Computed values

r2SCAN+U predicts that BiFe2InO6 [R3] (at 300 K) has a cubic anharmonic force as a percentage of the harmonic force at classical thermal displacements of 16, a percentage share of four-phonon interactions in the scattering of heat-conducting phonons of 6 and a percent of lattice heat conduction due to interband phonon tunneling of 11. CHGNet 0.3.0 (machine-learned potential) gives Ga5As2Sb3 [R3m] (+1.5% biaxial strain in the (0001) plane) a V/N of 27.7 A^3/atom. r2SCAN+rVV10 gives Ta2PtTe7 [C2/m] an electron occupation of the 5d subshell per platinum atom of 8.8, an occupied Pt 5d band center relative to the Fermi level of -4.33 eV, an electron occupation of the 5d subshell per tantalum atom of 4.0, an occupied Ta 5d band center relative to the Fermi level of -3.03 eV, an electron occupation of the 5s subshell per tellurium atom of 1.8 and an occupied Te 5s band center relative to the Fermi level of -11.64 eV. r2SCAN meta-GGA gives Sr3AgO4 [P4/mmm] an antiferromagnetic-to-paramagnetic transition temperature of 253 K, a magnetic ordering temperature in the mean-field approximation of 412 K, a Weiss temperature of 399 K and a bandwidth of spin-wave excitations of 394 meV. r2SCAN meta-GGA predicts that MgIrF6 [R-3] has a μ_0M_s of 0.12 T. r2SCAN meta-GGA predicts that Ni2BeAlAs [P3m1] has a bulk modulus of 149 GPa. r2SCAN+rVV10 predicts that scandium sesquitelluride [C2/m] has a V/N of 29.9 A^3/atom. As measured, Sc2Te3 (Fddd) has a volume of 29.41 Å³/atom (298 K, diffraction). Boltzmann equation in r2SCAN+rVV10 predicts that Sr11GaSb9 [Iba2] (temperature: 300) has an average frequency-normalised phonon broadening at 300 K from r2SCAN including dispersion interactions of 2.1 % and a coherence fraction κ_C/(κ_P + κ_C) at 300 K in vdW-corrected r2SCAN of 35 %. r2SCAN shifted to the HSE06 gap predicts that CaC2O4 [Pmna] has a refractive index n (λ → ∞) of 1.52, an ε_∞ of 2.30, a refractive index at 589 nm of 1.53, a Δn(λ → ∞) of 0.172, a birefringence at 589 nm of 0.184 and an Abbe value of 49. r2SCAN meta-GGA gives YPd9Ga2 [P4/mmm] an electron occupation of the 4d subshell per yttrium atom of 2.0, an occupied Y 4d band center relative to the Fermi level of -2.66 eV, an electron occupation of the 4d subshell per palladium atom of 9.3, an occupied Pd 4d band center relative to the Fermi level of -2.63 eV, an electron occupation of the 4s subshell per gallium atom of 1.2 and an occupied Ga 4s band center relative to the Fermi level of -6.20 eV. r2SCAN meta-GGA predicts that Sc3Ru2Ge [P4/mmm] has a ρ × λ (worst axis) of 32.1 ×10⁻¹⁶ Ω m². optB88-vdW predicts that rubidium calcium trichloride [R3c] has a theoretical largest energy gap near the Fermi level of 5.197 eV and a theoretical ε(lowest unoccupied) − ε(highest occupied) of 5.197 eV.